DFT results

r²SCAN+U gives Sr2LaCoO5 (P2_1/m, monoclinic) an energy of formation of -2.79 eV/atom.

DFT (r2SCAN) predicts that Ag2Au2Zn3 (C2/m, monoclinic) has a reflectance (450 nm) of 73 %, a reflectance (550 nm) of 75 %, a reflectance (633 nm) of 77 % and a reflectance (650 nm) of 78 %.

DFT (r2SCAN) gives Zr3Ni4Sb2As2 (I-42m, tetragonal) (at 300 K) a lattice thermal conductivity of 6.9 W/(m K), an isotopically pure lattice thermal conductivity of 7.1 W/(m K), a lattice thermal conductivity in 100 nm grains of 4.4 W/(m K), a lattice thermal diffusivity of 3.4 mm²/s, an isochoric heat capacity of 2.07 MJ/(m³ K) and a heat capacity weighted anharmonic linewidth percent of frequency of 0.68.

r²SCAN+U gives LiFeSi2O6 (P21/c) a Neel temperature of 20 K, a mean field temperature of 27 K, a Curie Weiss temperature of -25 K, a magnon bandwidth of 3.2 meV, a fastest magnon speed of 1.9 km/s and a slowest magnon speed of 0.58 km/s. In the lab, LiFeSi2O6 (P21/c) shows a Néel temperature of 18.5 K (by muon-spin relaxation, on small single crystals).

OFR2 gives tellurium tetraiodide (TeI4) (I4_1/amd, tetragonal) an energy of formation of -0.11 eV/atom. Experimentally, TeI4 (phase not stated) has a formation enthalpy of -45.18 kJ/mol (298.15 K, vapour pressure).

r²SCAN+U gives CaMn8Fe15O32 (P-1, triclinic) a volume of 11.2 Å³/atom.

r²SCAN with HSE06 band edges gives Al_Si in barium disilicate (BaSi2O5) (Pnma, orthorhombic) (in the growth that favours it most) a formation energy with Fermi level at valence band top (charge +1) of 2.11 eV, a formation energy with Fermi level at valence band top (charge 0) of 2.21 eV and a formation energy with Fermi level at valence band top (charge -1) of 3.89 eV.

DFT (r2SCAN) gives Ca2Au4Al3Sn (P-4m2, tetragonal) a mean Bader basin volume (Ca) of 14.5 Å³, a mean Bader basin volume (Au) of 31.9 Å³, a mean Bader basin volume (Al) of 9.9 Å³ and a mean Bader basin volume (Sn) of 23.3 Å³.

DFT (r2SCAN) predicts that D019 Fe3Sn (P6_3/mmc, hexagonal) (+2.4% biaxial strain in the (0001) plane) has a lowest optical phonon at the zone centre (negative if imaginary) of 83.69 cm⁻¹.

DFT-PBEsol predicts that CoNi5Cu4 (P4/mmm, tetragonal) (-1.6% uniaxial strain along [100]) has a largest spin moment on one atom of 1.646 μB, an energy relative to the unstrained cell of 2.177 meV/atom and a uniaxial stress, positive in tension of -4.092 GPa.

DFT-PBEsol predicts that uranium tetraboride (UB4) (P4/mbm, tetragonal) has a volume of 9.5 Å³/atom. As measured, it has a volume of 9.97 Å³/atom (diffraction).

hybrid DFT (HSE06) gives a random alloy of Ge0.75Zn0.25Se (Pnma) a gaps to the conduction edge at other points (Γ) of 2.05 eV and a gaps to the conduction edge at other points (near k = (0, 0.31, 0.23)) of 2.13 eV.

DFT (r2SCAN) gives YRh2PdGa4 (R-3m, rhombohedral) a colour CIELAB (L*) of 76, a colour CIELAB (a*) of 2, a colour CIELAB (b*) of 7 and a colour CIELAB (C*) of 7.

BLYP predicts that Ag6CuNiIn4 (Cm, monoclinic) (remark: doubtful) has a density of states within about 0.4 eV of the Fermi level of 0.336 states/eV per atom.

DFT-PBEsol gives Li5PSe (P4/mmm, tetragonal) (on the lattice of Li5PS) a mean electron mass of 0.48 m_e.

DFT (r2SCAN) gives Sr2Ag4ZnIn3 (P-4m2, tetragonal) a states at the Fermi level per eV per atom of its element (Sr 4d) of 0.72, a states at the Fermi level per eV per atom of its element (Ag 4d) of 0.065, a states at the Fermi level per eV per atom of its element (Zn 3d) of 0.006, a states at the Fermi level per eV per atom of its element (In 5s) of 0.051 and a states at the Fermi level per eV per atom of its element (In 5p) of 0.91.

DFT (r2SCAN) predicts that CuAuS4 (P2/c, monoclinic) has a r2SCAN gap without the coupling of 0.17 eV.

r²SCAN+rVV10 with HSE06 band edges predicts that the InSe(0001) (P-6m2)/trigonal CaMg2N2(0001) heterojunction has a valence offset (film less substrate) of -0.78 eV and a conduction offset (film less substrate) of -2.99 eV.

hybrid DFT (HSE06) predicts that KAlSe2 (I4/mcm, tetragonal) (-2.4% biaxial strain in the (001) plane) has a calculated smallest direct gap of 3.997 eV, a median energy of the optical transitions of 7.253 eV, an energy relative to the unstrained cell of 5.541 meV/atom and a mean in-plane stress, positive in tension of -1.437 GPa.

a dielectric-dependent hybrid + spin-orbit coupling predicts that the PbSnO3–KTaO3 heterointerface, pseudomorphic on KNb0.5Sb0.5O3(001) has a hole barrier from the first layer into the second of 0.626 eV, a calculated first layer's gap of 3.18 eV and a calculated second layer's gap of 3.78 eV.

r²SCAN with HSE06 band edges gives Sc vacancy in Sc2Se3 (C2/m) (site 2d at 0 0.5 0.5, in the growth that favours it most) a formation energy with Fermi level in mid gap of 0.97 eV.

DFT (r2SCAN) predicts that CuScS2 (P3m1, trigonal) (at 600 K) has a cubic forces at classical thermal displacements percent of harmonic of 30, a four phonon percent of heat carrying phonons scattering of 20 and a tunnelling percent of conductivity of 12.

BEEF-vdW predicts that Pu2InGa (P4/mmm, tetragonal) has a net moment of 0.00 μB/atom.

r²SCAN+rVV10 predicts that Ag3Bi3TiSe8 (R-3m, rhombohedral) has an energy above hull of 38 meV/atom, a cohesive energy of 3.40 eV/atom, a density of 7.18 g/cm³ and a formation energy with spin-orbit coupling of -0.438 eV/atom.

DFT (r2SCAN) predicts that In2(BO2)(BO3) (P1, triclinic) (no spin) has a volume of 11.7 Å³/atom.

DFT (r2SCAN) predicts that ScAu4Al3 (R-3m, rhombohedral) has a volume of 17.1 Å³/atom.

DFT-PBEsol gives Y2CN2O2 (P6_3/mmc, hexagonal) (+1.5% uniaxial strain along [0001]) a lowest optical phonon at the zone centre (negative if imaginary) of 28.57 cm⁻¹, a mean electronic relative permittivity of 4.120, a long-wavelength refractive index (mean over directions) of 2.030 and a birefringence (extraordinary less ordinary index) of 0.315.

r²SCAN+rVV10 gives amorphous indium gallium oxide (In0.7Ga0.3O1.5) (remark: a learned potential made the glass) a Cahill-Pohl minimum thermal conductivity at 300 K of 0.91 W/(m K), a Cahill-Pohl minimum thermal conductivity at high temperature of 1.0 W/(m K), a longitudinal speed of sound of 5.01 km/s and a transverse speed of sound of 2.51 km/s.

r²SCAN+rVV10 predicts that Rb2NdBiS4 (P2/m, monoclinic) (remark: 4f levels left out) has an energy above hull of 0.0 meV/atom and a density of 4.72 g/cm³.

Boltzmann equation in r²SCAN+rVV10, with Si's mass set to 127.6 predicts that SiTeS (P2_1/c, monoclinic) (temperature: 300, mass of: Si, mass: 127.6) has a mean lattice thermal conductivity at 300 K by the Boltzmann equation in r2SCAN, with one element's mass changed of 1.61 W/(m K), a lattice thermal conductivity in its best direction at 300 K by the Boltzmann equation in r2SCAN, with one element's mass changed of 2.70 W/(m K), a lattice thermal conductivity in its worst direction at 300 K by the Boltzmann equation in r2SCAN, with one element's mass changed of 0.71 W/(m K), a ratio of the best direction's lattice thermal conductivity to the worst's at 300 K by the Boltzmann equation in r2SCAN, with one element's mass changed of 3.82, a mean lattice thermal conductivity with one isotope of each element at 300 K by the Boltzmann equation in r2SCAN, with one element's mass changed of 1.64 W/(m K) and a mean width of the phonons, as a share of their frequency, at 300 K by the Boltzmann equation in r2SCAN, with one element's mass changed of 1.56 %.

DFT (r2SCAN) gives a dilute Sb solute in C49 zirconium disilicide (remark: it replaces Si) a heat of solution at saturation of 0.78 eV and a change of volume of 10.2 Å³ per solute atom.

DFT (r2SCAN) predicts that infinite-layer CaCuO2 has an elastic constant (C11) of 330 GPa, an elastic constant (C12) of 164 GPa, an elastic constant (C13) of 33.5 GPa, an elastic constant (C33) of 200 GPa, an elastic constant (C44) of 40.1 GPa and an elastic constant (C66) of 139 GPa.